First-principles data

formula  space group  method  result  expt.
ZrTi2Ga4  I4/mmm  r2SCAN meta-GGA  ħω_p,a 3.3 eV; Drude plasma energy ħω_p in the c direction 5.0 eV  -
CaIrSn2  Cmcm  r2SCAN meta-GGA  unscreened plasma frequency 4.0 eV; ⟨v_F²⟩^(1/2) 0.63 ×10⁶ m/s; electron–phonon coupling-weighted log-average phonon energy ħω_log 12 meV; Allen–Dynes root-mean-square phonon frequency ω_2 15 meV; EPC constant λ × second moment of the phonon energy ⟨ω²⟩ 70 meV²; median phonon energy weighted by α²F(ω)/ω 13 meV  -
CoPtO2  R-3m  PBEsol with spin–orbit coupling  unscreened plasma frequency 4.4 eV; ⟨v_F²⟩^(1/2) 0.89 ×10⁶ m/s; electron–phonon coupling-weighted log-average phonon energy ħω_log 17 meV; Allen–Dynes root-mean-square phonon frequency ω_2 22 meV; EPC constant λ × second moment of the phonon energy ⟨ω²⟩ 27 meV²; median phonon energy weighted by α²F(ω)/ω 16 meV  -
C40 NbGe2  -  r2SCAN meta-GGA  unscreened plasma frequency 3.5 eV; ⟨v_F²⟩^(1/2) 0.36 ×10⁶ m/s; spin-summed Fermi-level DOS 0.57 per eV per atom; electron-phonon coupling parameter λ_ep 0.70; electron-phonon coupling parameter for transport 0.67; phonon energy at which the cumulative transport electron-phonon coupling reaches half its total 21 meV  electron–phonon coupling constant = 0.51 (single crystal, by McMillan's formula, inverted McMillan equation)
filled β-Mn-type Mo3Pd2N  -  r2SCAN meta-GGA  unscreened plasma frequency 1.5 eV; ⟨v_F²⟩^(1/2) 0.21 ×10⁶ m/s; electron–phonon coupling-weighted log-average phonon energy ħω_log 22 meV; Allen–Dynes root-mean-square phonon frequency ω_2 28 meV; EPC constant λ × second moment of the phonon energy ⟨ω²⟩ 200 meV²; median phonon energy weighted by α²F(ω)/ω 22 meV  -
Sc2SiS  Cmcm  r2SCAN meta-GGA  unscreened plasma frequency 3.0 eV; ⟨v_F²⟩^(1/2) 0.38 ×10⁶ m/s; electron–phonon coupling-weighted log-average phonon energy ħω_log 24 meV; Allen–Dynes root-mean-square phonon frequency ω_2 27 meV; EPC constant λ × second moment of the phonon energy ⟨ω²⟩ 220 meV²; median phonon energy weighted by α²F(ω)/ω 23 meV  -
Ti4MoIr3  I4/mmm  PBEsol with spin–orbit coupling  ħω_p,a 3.9 eV; Drude plasma energy ħω_p in the c direction 2.7 eV  -